When rhombohedral KBiF₄ [R-3m, #166] is calculated with GGA-PBEsol, the formation energy is -2.58 eV/atom.

When trigonal SrYPt₂Sb₂ [P-3m1, #164] is calculated with phonons alone in r2SCAN, at 300 K, the mean free path of electrons at 300 K in r2SCAN is 8.5 nm.

When orthorhombic Pb₂BrCl₃ [Pmn2₁, #31] is calculated with r2SCAN+rVV10, the formation energy is -1.34 eV/atom.

When SrZnPH [P4/nmm] is calculated with r2SCAN, harmonic, the ratio of the lowest phonon gap's upper edge to its lower (1 if there is no gap) by r2SCAN is 1.26, the top of the phonon spectrum by r2SCAN is 1064 cm⁻¹, the lowest optical phonon at Γ (negative if imaginary) by r2SCAN is 82 cm⁻¹, the mean frequency of Sr's vibrations by r2SCAN is 116 cm⁻¹, the root-mean-square displacement of Sr along one axis at 298 K by r2SCAN is 0.095 Å and the root-mean-square displacement of Sr along one axis at 0 K by r2SCAN is 0.0431 Å.

We ran r2SCAN+rVV10 on tetragonal Li₂Sr₂Y₃As₃ [I4/mmm, #139] (non-spin-polarized) and found that its density is 3.55 g/cm³, its cohesive energy is 3.92 eV/atom and its states at Fermi level is 0.479 per eV per atom.

When β-Si₃N₄ ([0001] axis strained uniaxially by -1.6%) is calculated with GGA-PBE, the lattice constant a is 7.683 Å, the lattice constant c is 2.879 Å, the density is 3.167 g/cm³, the mean distance to the nearest neighbour is 1.737 Å, the shortest distance from N to its first shell of neighbours is 1.736 Å and the longest distance from N to its first shell of neighbours is 1.746 Å. Experimentally, unstrained Si3N4 (β, P63/m) has a = 7.595, c = 2.902 Å (X-ray diffraction) and a density of 3.1 g/cm³ (ceramic, hot-pressed).

We ran r²SCAN on tetragonal KTcSe₄ [I4₁/a, #88] and found that its formation energy is -0.46 eV/atom.

When InSb is calculated with PBE+D3, the calculated band gap is 0.00 eV. In experiments on it, the band gap is 0.17 eV (298 K).

We ran r2SCAN+D4 on Lu2CI2 [R-3m] and found that its density is 7.99 g/cm³ and its energy above competing phases is -52 meV/atom.

When TiCd [P4/mmm] is calculated with r²SCAN, the density is 7.13 g/cm³, the energy above competing phases is 19 meV/atom, the cohesive energy is 2.93 eV/atom and the states at Fermi level is 0.58 per eV per atom.

We ran GW (G0W0@PBE) on antifluorite Mg₂Ge and found that its calculated smallest direct gap is 1.784 eV. As measured, it has a smallest direct gap of 1.64 eV (antifluorite, E0 transition at k = 0, tentative assignment, electroreflectance).

When tetragonal AgMo₃ [P4/mmm, #123] is calculated with EAM (force field) (remark: doubtful: it relaxed to a cell whose proportions differ from the given one's by over 8%), the shear modulus (Hill average) is 94.09 GPa, the Young's modulus (Hill average) is 245.5 GPa, the elastic constant C11 is 349.5 GPa, the elastic constant C12 is 151.6 GPa, the elastic constant C13 is 155.3 GPa and the elastic constant C33 is 274.7 GPa.

When rhombohedral ScInSe₂ [R-3m, #166] is calculated with HSE06, the calculated least direct gap is 1.45 eV.

When cubic Mn₃Al₂B₃O₁₂ [Ia-3d, #230] is calculated with r2SCAN+U, the density is 4.47 g/cm³ and the energy above competing phases is 131 meV/atom.

When hexagonal BaPt₂Zn₃ [P6/mmm, #191] is calculated with r²SCAN, the net magnetic moment is 0.00 μB/atom.

When tetragonal Sn₂PS [P4/mmm, #123] is calculated with r²SCAN, the density is 5.50 g/cm³, the cohesive energy is 3.38 eV/atom and the states at Fermi level is 0.37 per eV per atom.

When LiZn4P3 [R-3m] is calculated with r²SCAN, the volume is 17.4 Å³/atom.

When AlB2-type HfB2 [P6/mmm] (at 7.5 GPa) is calculated with GGA-PBEsol, the lowest optical phonon at the zone centre (negative if imaginary) is 468.3 cm⁻¹, the resistivity from phonons at 300 K (in the basal plane) is 3.965 μΩ cm, the resistivity from phonons at 300 K (along c) is 4.931 μΩ cm, the electron-phonon coupling constant λ is 0.116 and the electrons' mean free path at 300 K is 53.84 nm. Experiment gives HfB2 (P6/mmm) at ambient pressure a resistivity of 10 μΩ cm.

When LuFe2B6 [Immm] (pH: 7) is calculated with a Pourbaix diagram (r2SCAN, with tabulated energies of ions and oxides), the driving force to decompose in water at pH 7 and 1.23 V is 5.97 eV per atom, the share of its atoms other than O and H that dissolve or leave as gas at pH 7 and 1.23 V is 78 % and the volume of the solids with oxygen that it turns into at pH 7 and 1.23 V, over its own is 0.6.

We ran r2SCAN+rVV10 on triclinic Co₂O₂(OH)₂·H₂O [P1, #1] (non-spin-polarized) and found that its density is 3.79 g/cm³ and its cohesive energy is 4.21 eV/atom.

We ran optB88-vdW on an isolated sheet of trigonal In₂GaSe₄ [P3m1, #156] (1 monolayer) and found that its cleavage energy is 0.29 J/m2.

When alpha-LiGaO2 [R-3m] is calculated with GGA-PBEsol, the lowest optical phonon at the zone centre (negative if imaginary) is 214.4 cm⁻¹, the mean electronic relative permittivity is 3.736, the mean linear thermal expansion coefficient at 300 K is 14.91 10⁻⁶/K, the thermal expansion coefficient across the c axis at 300 K is 11.94 10⁻⁶/K, the thermal expansion coefficient along the c axis at 300 K is 20.84 10⁻⁶/K and the mean Grüneisen parameter at 300 K is 1.586. In experiments on LiGaO2 (Pna21), the electronic permittivity is 2.93 (along b, by spectroscopic ellipsometry), the linear thermal expansion coefficient is 21.1 10⁻⁶/K (along b, 293 to 1423 K, high-temperature X-ray powder diffraction), the linear thermal expansion coefficient is 10.1 10⁻⁶/K (along a, 293 to 1423 K, high-temperature X-ray powder diffraction) and the linear thermal expansion coefficient is 13.6 10⁻⁶/K (along c, 293 to 1423 K, high-temperature X-ray powder diffraction).

We ran HSE06 on HfZrO2S2 [R-3m] and found that its calculated band gap is 2.04 eV.

We ran r²SCAN on RhAs2 [Pa-3] and found that its density is 7.95 g/cm³, its energy above competing phases is 158 meV/atom, its cohesive energy is 4.14 eV/atom and its states at Fermi level is 0.82 per eV per atom. When RhAs2 (CoSb2 type, P21/c) is measured, the density is 8.15 g/cm³ (X-ray density, X-ray diffraction).

We ran GGA-PBEsol on Sb substituting for Si (site 2 of 2) in CoNiSi2 [Pmn21] (under -1.5% of biaxial strain in the (100) plane (on the ordered crystal's own axes), 25% Sb) and found that its density of states within about 0.4 eV of the Fermi level is 0.338 states/eV per atom.

When orthorhombic NaAg₃O₂ [Ibam, #72] is calculated with HSE06, the formation energy is -0.44 eV/atom.

We ran r²SCAN on tetragonal Na₂PdH₆ [P4₂/mnm, #136] and found that its density is 2.48 g/cm³, its energy above competing phases is 108 meV/atom and its cohesive energy is 2.39 eV/atom.

When cubic perovskite CsCaBr₃ is calculated with SCAN, the mean electron effective mass is 0.34 m_e.

When trigonal LaCrTeO₆ [P312, #149] is calculated with r²SCAN, the density is 5.71 g/cm³, the energy above competing phases is -33 meV/atom and the cohesive energy is 5.32 eV/atom.

When tetragonal Nb₂TaRu₃ [P4/mmm, #123] is calculated with r²SCAN, the elastic constant C33 is 322.2 GPa, the elastic constant C44 is 52.09 GPa, the Drude plasma energy (mean over directions) is 5.344 eV, the Drude plasma energy (in the basal plane) is 5.549 eV, the Drude plasma energy (along c) is 4.909 eV and the resistivity times mean free path, ρλ (mean over directions) is 7.871 10⁻¹⁶ Ω m².

We ran r2SCAN+rVV10 on Bi2O2Se [C2/m] and found that its formation energy is -1.03 eV/atom. Measurements on Bi2O2Se (I4/mmm) find a formation enthalpy of -438 kJ/mol (at 298 K, from decomposition pressures).

When tetragonal PbF₄ [I4₁/a, #88] is calculated with r2SCAN+rVV10, the net magnetic moment is 0.00 μB/atom.